Computed values

## zircon-type samarium(III) arsenate, CB electrons
r²SCAN+SOC results
largest ratio of power factor to scattering time at room temperature: 2.8 ×10¹⁰ W/(m K² s)
largest ratio of power factor to scattering time at 600 K: 8.7 ×10¹⁰ W/(m K² s)
largest ratio of power factor to scattering time at 900 K: 20 ×10¹⁰ W/(m K² s)

## trigonal SrZn₂As₂(0001) covered by rhombohedral GeSb₂Te₄(0001)
r²SCAN+rVV10 results
work of interfacial separation: 0.49 J/m2
minimum interfacial distance: 2.85 Å

## BaHgSnS₄ (Ama2, No. 40)
r²SCAN+rVV10 results
occupation n_5p per Ba atom: 6.0
centre of gravity of the occupied Ba 5p states with respect to the top of the valence band: -11.73 eV
occupation n_5d per Hg atom: 9.9
centre of gravity of the occupied Hg 5d states with respect to the top of the valence band: -5.91 eV
occupation n_5s per Sn atom: 1.2
centre of gravity of the occupied Sn 5s states with respect to the top of the valence band: -8.10 eV

## RbTiF₅ (Imma, No. 74)
HSE06 results
calculated band gap: 6.25 eV

## AgAl (P4/mmm, No. 123)
MACE-MPA-0 (machine-learned potential) results
volume: 16.8 Å³ per atom
measured: AgAl (R-3m): volume 17.18 Å³/atom (diffraction)

## Ba₅Ru₂O₉Cl₂ (P6₃/mmc, No. 194)
r2SCAN results
maximum sphere-projected spin moment: 1.42 μ_B
energy of the lowest competing magnetic order relative to the lowest altermagnetic order: -8.7 meV per magnetic atom

## Ag₂BeSnSe₄ (I4̄, No. 82), Li_Be center, growth conditions giving the lowest defect formation energy
r²SCAN+rVV10 with HSE06 band edges results
formation energy ΔEf with the Fermi level at the center of the bandgap: 0.31 eV

## Mg4CdS5 (I-4m2), holes
HSE06+SOC results
thermopower S with 1e+18 carriers/cm³ at 900 K: 771 uV/K
thermopower S with 1e+19 carriers/cm³ at 900 K: 572 uV/K
thermopower S with 1e+20 carriers/cm³ at 900 K: 374 uV/K
thermopower S with 1e+21 carriers/cm³ at 900 K: 178 uV/K